DFT results

r2SCAN gives Rb2Sr(O2)2 [Ibam, orthorhombic] a volume of 21 Å³ per atom.
r2SCAN gives LaBiO2Te [Pnma, orthorhombic] a volume of 21 Å³ per atom.
r2SCAN predicts that LiAlSn5 intermetallic [Imm2, orthorhombic] has a volume of 30 Å³ per atom.
In experiments on Na2Se (Fm-3m), the volume is 26.31 Å³/atom (diffraction). PET-OMat-S (machine-learned potential) predicts that antifluorite Na2Se has a volume of 27 Å³ per atom.